formula	space group	system	method	result	expt.
barium indium aluminum oxide (Ba2InAlO5)	P63/mmc	(0001)-oriented surface, top layer BaO, then Al, from the bulk band edges	r²SCAN	surface EA 2.26 eV	-
Zr2NbAg intermetallic	P4/mmm	-	GGA-PBEsol	ρ_0λ averaged over transport directions 9.221 10⁻¹⁶ Ω m²; resistivity–mean free path product in the basal plane 8.389 10⁻¹⁶ Ω m²; ρ_0 × λ (∥ c) 11.50 10⁻¹⁶ Ω m²; ν (Hill average) 0.366; longitudinal wave speed c_L in a polycrystal 4.537 km s⁻¹; S-wave velocity of the polycrystalline material 2.088 km s⁻¹	-
aluminum vanadium oxide (AlVO4)	C2/m	-	r²SCAN	static dielectric constant κ 19.6	-
Lu2Cu(SO4)2(TeO3)2	P-1	-	r²SCAN	magnitude of the Cu spin magnetic moment with spin-orbit coupling 0.69 μ_B	-
Cr2O3	R-3c	-	HSE06	theoretical smallest direct band-gap energy E_g,dir 4.56 eV	Cr2O3 (corundum, R-3c): smallest direct gap 3.2 eV (film, 300 K, UV-Vis-IR absorption)
CaAuAl intermetallic	P31m	Au_Ca^×, 27-atom supercell, referenced to the pure elements	PET-OMat-S (machine-learned potential)	formation enthalpy 1.25 eV	-
Hf2Hg intermetallic	I4/mmm	(103)-oriented surface, top layer Hf2Hg, then Hf2Hg	r²SCAN	outward shift δz of outer Hf atoms with respect to mid-slab -0.08 Å; outward shift δz of outer Hg atoms with respect to mid-slab 0.14 Å	-
ordered Mg0.4Cd0.6Se	I-4m2	n-type conduction	r2SCAN+SOC	peak relaxation-time-normalized power factor at room temperature 1.6 ×10¹⁰ W/(m K² s); peak relaxation-time-normalized power factor at 600 K 4.3 ×10¹⁰ W/(m K² s); peak relaxation-time-normalized power factor at 900 K 7.6 ×10¹⁰ W/(m K² s)	-